Values from experiment

- Mg0.98Mn0.02O2H2 (P-3m1, brucite, trigonal, 300 K): bulk modulus (experimental) 36 GPa